DFT results

Calculations on CuReCl6 [C2/m] with r2SCAN yield a Curie–Weiss θ of -30 K. With r2SCAN, we obtain for AgSnO(AsO4) [C2/c] a rigidity modulus of 37.3 GPa, a tensile modulus of 99.6 GPa, a negative ratio of transverse to axial strain of 0.34, a mass per unit volume of 6.03 g/cm^3, a bulk modulus of 94.9 GPa and a universal elastic anisotropy (AU) of 2.6. With r²SCAN+U+rVV10, we obtain for TiSbO2 [Pm] a mass per unit volume of 5.24 g/cm^3, an E_compound − E_competing phases of 231 meV atom⁻¹ and a total DOS at the Fermi energy of 0.09 per eV per atom. With MACE-MPA-0 (machine-learned potential), we obtain for Mg5Cd3 [Cmmm] a compression modulus of 36 GPa. With TASK, we obtain for Sr2CaNAs [Imma] a mh* (harmonic average over directions) of 0.427 m_e. Calculations on Au3Sn [Pm-3m] with r2SCAN yield a computed E_gap of 0.00 eV. With r²SCAN+rVV10, we obtain for Pnma Cr3C2 (001) deposited on I4/mmm Ba4Sb2O (101) a d_min (film–substrate) of 2.68 Å and an interface dipole of 3.17 eV. Calculations on orthorhombic LaScO3 [Pnma] with HSE06 yield a computed minimum vertical gap between the valence and conduction bands of 5.85 eV. When it is measured, the band gap is 6.0 eV (onset of optical conductivity). With r²SCAN+U, we obtain for Ba2ZnFeO6 [Fm-3m] an interband part of Im ε(ω) at a photon energy of 3 eV of 7.0 and an interband part of Im ε(ω) at a photon energy of 5 eV of 2.3. Calculations on P-4m2 InGaP2(112) [zincblende (110)] on P-4m2 InGaAs2(112) [zincblende (110)], fit 2 with HSE06 (remark: not checked against measurements) yield a band offset VBM(film) − VBM(substrate) of -0.50 eV and a band offset CBM(film) − CBM(substrate) of 0.71 eV. With r2SCAN, we obtain for MnIrZnGa [F-43m] a λ_dip (reflectance) of 410 nm and a reflectivity at the dip wavelength of 34 %. Calculations on TiO(SO4)·H2O [P212121] with r2SCAN yield a ⟨q_Bader⟩(Ti) of 2.41 e, a ⟨q_Bader⟩(H) of 0.66 e, a ⟨q_Bader⟩(S) of 4.12 e and a ⟨q_Bader⟩(O) of -1.31 e.